Computed values

Within r²SCAN, SmRh4B4 (space group P42/nmc) is found to have an electric field gradient Vzz at Rh of -3.02 ×10²¹ V/m², an electric field gradient asymmetry η at the rhodium nucleus of 0.62, an electric field gradient Vzz at B of -0.41 ×10²¹ V/m², an electric field gradient asymmetry η at the boron nucleus of 0.49, an absolute value of the nuclear quadrupole coupling constant of boron of 0.404 MHz and a frequency of the uppermost B NQR line of 0.210 MHz.
anosovite-type tantalum(V) nitride was studied in r²SCAN, where its Froehlich coupling parameter of the electron polaron equals 0.848, its binding energy of the electron polaron equals 72 meV, its polaron effective mass m*p (electron) equals 0.58 m0, its αh equals 0.816, its Eb (hole polaron) equals 70 meV and its polaron mass for holes equals 0.69 m0.
SrSe4 (space group C2/c) was studied in GGA-PBEsol, where its lowest ω_opt(Γ) (< 0 if imaginary) equals 36.20 cm⁻¹.
Sc3S4 (space group C2/m) was studied in r²SCAN, where its abs. cross section per particle volume (small sphere in water, 400–700 nm) equals 3.2 μm²/μm³ and its abs. cross section per particle volume (small sphere in water, 700–1350 nm) equals 19 μm²/μm³.
ZnAlPO (space group P1) was studied in r²SCAN+rVV10, where its V/N equals 15.2 A^3/atom.
Within r²SCAN+rVV10, amorphous Ge31Sb33Se36 (remark: a learned potential made the glass; this method failed its lab check; its conductivities tend to be low) is found to have a kAF (T = 300 K) of 0.169 W/m·K and an α(300 K) of 0.121 mm²/s.
Within HSE, CsTl2MgCl5 (space group Immm) is found to have a theoretical minimum vertical gap between the valence and conduction bands of 4.69 eV, a theoretical band gap with SOC of 4.43 eV and a theoretical minimum direct band gap with spin-orbit coupling of 4.43 eV.
Sr2NiNbO6 (space group C2/m) was studied in r²SCAN+U, where its g(EF) equals 0.14 per eV per atom.
Within r²SCAN+rVV10, a (100)-oriented sodium hexafluorophosphate surface (space group Fm-3m) is found to have a surface energy per unit area of 0.18 J m⁻².
K3NaRe2O9 (space group P63/mmc) was studied in r²SCAN, where its avg. Bader charge (K) equals 0.88 e, its avg. Bader charge (Na) equals 0.89 e, its avg. Bader charge (Re) equals 3.06 e and its avg. Bader charge (O) equals -1.07 e.
a (0001)-oriented Ti2AsTe2 surface (space group R-3m) was studied in GGA-PBEsol, where its surface energy per unit area equals 0.09 J m⁻².
Gd4Mo4O11 (space group Pbam) was studied in r²SCAN (remark: without LO-TO splitting), where its ω_max(Γ) equals 699 cm⁻¹.
Ba2ZnPN (space group P21/m) was studied in r²SCAN+rVV10, where its Pugh's ductility index (B/G) equals 1.95, its longitudinal elastic wave velocity (vl) equals 4.04 km s⁻¹, its shear sound velocity equals 2.23 km s⁻¹, its mean acoustic wave velocity equals 2.49 km s⁻¹, its θ_Debye equals 254 K and its κph,min equals 0.56 W/m·K.
a (100)-oriented RuPS surface (space group P21/c) (outermost layer S, subsurface Ru, from the bulk band edges) was studied in r²SCAN, where its surface EA equals 4.74 eV.
When Os (P63/mmc) is measured, the shear modulus is 275.2 GPa (single crystal, Hill average of measured single-crystal constants), the Young's modulus is 675.2 GPa (single crystal, Hill average of measured single-crystal constants), the Poisson's ratio is 0.25 (hcp, 298 K, annealed), the C11 is 749.5 GPa (single crystal, 300 K), the C12 is 229.9 GPa (single crystal, 300 K) and the C13 is 217.8 GPa (single crystal, 300 K). hcp osmium was studied in MS2, where its polycrystalline shear modulus G equals 292 GPa, its isotropic Young's modulus equals 719 GPa, its effective isotropic Poisson ratio equals 0.233, its elastic stiffness coefficient c11 equals 820 GPa, its elastic stiffness coefficient c12 equals 251 GPa and its elastic stiffness coefficient c13 equals 244 GPa.
CsK2Ho(PO4)2 (space group P-3m1) was studied in r²SCAN, where its electron effective mass for density of states calculations equals 0.47 m0, its effective density of states in the conduction band at 300 K equals 8.2e+18 per cm³, its energy separation between the two lowest conduction bands equals 0.23 eV, its effective mass of holes equals 5.8 m0, its mdh* equals 11 m0 and its NV (300 K) equals 9.5e+20 per cm³.